Simulation summary

As measured, GaAgSSe (alloy, I-42d) has a band gap of 2.33 eV (nanostructure, UV-vis absorption edge extrapolation). When GaAgSSe in I212121 (on the lattice of AgInSSe) is calculated with HSE, the calculated band gap is 1.5 eV. We ran HSE on MgCeNa2S4 in P2/m and found that its calculated band gap is 2.3 eV. We ran v2-sregTM on Cd5MgS3Te3 in P3m1 (on the lattice of MgHg5S3Te3) and found that its calculated band gap is 0.4 eV. We ran HSE on FeMg2O4 in Cmmm and found that its calculated band gap is 3.1 eV. We ran HSE on Ba2SrTeO6 in C2/m and found that its calculated band gap is 5.3 eV. We ran r2SCAN+rVV10 on vacancy-ordered double perovskite Rb2HfCl6 in Fm-3m and found that its calculated band gap is 4.5 eV. When Ga2In2Mg7 in C2/m is calculated with HSE, the calculated band gap is 0.0 eV. When C12H9CdN3O4 in P-1 is calculated with HSE, the calculated band gap is 4.2 eV.